compound & symmetry & system & method & remark & result & expt. \\
\hline
LiZnP (lithium zinc phosphide) & F$\bar{4}$3m & - & GGA-PBEsol & - & average lattice thermal conductivity at 300 K 10.13 W m-1 K-1; mean κ$_{lat}$ of the monoisotopic crystal at T = 300 K 10.35 W m-1 K-1 & - \\
TiNbN$_{2}$ (titanium niobium nitride) & I4$_{1}$/amd & - & AM05 & - & density of states N(E) averaged over approximately E$_{F}$ ± 0.2 eV 0.466 states/eV per atom & - \\
VAsO$_{5}$ & P$\bar{1}$ & 2D form, 1L & PBE+D3(BJ) & - & cleavage energy E$_{cl}$ 0.16 J/m2 & - \\
SrPbHf$_{2}$O$_{6}$ (strontium lead hafnium oxide) & P4/mmm & - & GGA-PBEsol & doubtful & hole effective mass (harmonic mean over directions) 1.504 m_0 & - \\
GeSSe & - & sheet & GGA-PBEsol & - & minimum optical phonon frequency ω$_{min}$ at the Γ point (imaginary modes negative) 127.2 cm-1 & - \\
ordered LiSr$_{0.5}$Ca$_{0.5}$F$_{3}$ & P2$_{1}$/m & - & r²SCAN & - & ρ 3.71 g/cm3; formation energy ΔE$_{cp}$ relative to the most competing phases 39 meV atom⁻¹; cohesive energy (E$_{coh}$) 5.01 eV per atom & - \\
Ti2CuAl & P3m1 & - & GGA-PBEsol & - & calculated band gap 0.00 eV & - \\
NbFeSi & Pnma & - & r²SCAN & - & ρ 7.06 g/cm3; formation energy ΔE$_{cp}$ relative to the most competing phases -58 meV atom⁻¹; cohesive energy (E$_{coh}$) 5.82 eV per atom; N(E$_{F}$) 0.59 per eV per atom & - \\
monoclinic NaSbS$_{2}$ & - & - & r2SCAN+rVV10 & - & ρ 3.67 g/cm3; formation energy ΔE$_{cp}$ relative to the most competing phases -59 meV atom⁻¹; cohesive energy (E$_{coh}$) 3.33 eV per atom & NaSbS2 (β, NaCl type, high-temperature modification, Fm-3m): density = 3.6 g/cm³ (X-ray density) \\
KAu(CN)$_{2}$ & R$\bar{3}$m & - & r²SCAN & - & average volume per atom 20.1 Å³ per atom & KAu(CN)2 (R-3): volume = 22.41 Å³/atom (diffraction) \\
CuGeP$_{2}$ & I$\bar{4}$2d & - & LDA & - & density of states N(E) averaged over approximately E$_{F}$ ± 0.2 eV 0.467 states/eV per atom & - \\
Cs2WS4 & P3m1 & - & r2SCAN+rVV10 & - & total magnetic moment per atom 0.00 μB/atom & - \\
Sb2O2(SO4) & C2 & - & GGA-PBE & - & ρ 3.84 g/cm3; formation energy ΔE$_{cp}$ relative to the most competing phases 10 meV atom⁻¹; cohesive energy (E$_{coh}$) 4.32 eV per atom & Sb2O2(SO4) (phase not stated): density = 4.89 g/cm³ (listed as specific gravity) \\
δ-UO$_{3}$ & - & - & r²SCAN & - & ρ 6.69 g/cm3; formation energy ΔE$_{cp}$ relative to the most competing phases 15 meV atom⁻¹; cohesive energy (E$_{coh}$) 6.72 eV per atom & density = 6.67 g/cm³ (δ, X-ray) \\
BSF & Cm & - & rev-vdW-DF2 & - & calculated min. direct gap 3.03 eV & - \\
NaCl-type KBr & - & - & GGA-PBEsol & - & ρ 2.804 g/cm3; mean NN distance 3.279 Å; a 6.557 Å; avg. NN distance at the K site (6 neighbors) 3.279 Å & density = 2.75 g/cm³ (cubic, specific gravity), a = 6.599 Å (rock salt) \\
LiMn$_{2}$Cl$_{4}$ (lithium manganese chloride) & P$\bar{3}$m1 & - & r2SCAN+U+rVV10 & - & E$_{form}$ -1.54 eV per atom & - \\
CrO (chromium oxide) & C2 & start: HSE06 & DFT (HSE06) & - & HSE06 starting-point band gap for G0W0 2.99 eV & - \\
Pd-In compound PdIn & P6/mmm & - & r2SCAN+rVV10, from the Fermi surface & - & average Drude plasma frequency 5.57 eV & - \\
LiBeBr$_{3}$ (lithium beryllium bromide) & C222$_{1}$ & - & r2SCAN+rVV10 & - & ρ 3.40 g/cm3; formation energy ΔE$_{cp}$ relative to the most competing phases 17 meV atom⁻¹; cohesive energy (E$_{coh}$) 3.36 eV per atom & - \\
2H-SiC & - & +1.6% (0001) biaxial strain & PBE+D3(BJ) & - & calculated direct band gap 3.745 eV & unstrained SiC (cubic, F-43m): smallest direct gap = 6.0 eV (300 K) \\
NaPdH$_{3}$ (sodium palladium hydride) & Pm$\bar{3}$m & - & r²SCAN & - & total magnetic moment per atom 0.00 μB/atom & - \\
Si in +0.5% strained Ge(001) in the presence of Sb (Δμ = −0.2 eV) & - & - & VASP (PBE) & - & surface energy (E$_{surf}$) 0.402 J/m2; potential for clearing -0.639 eV; distance from a phase boundary 0.44 eV; ΔE$_{seg}$ 0.0542 eV & - \\
Rb$_{3}$Pd$_{2}$CuTe$_{2}$ (rubidium palladium copper telluride) & Cm & non-spin-polarized & r²SCAN & - & ρ 5.35 g/cm3; cohesive energy (E$_{coh}$) 3.00 eV per atom & - \\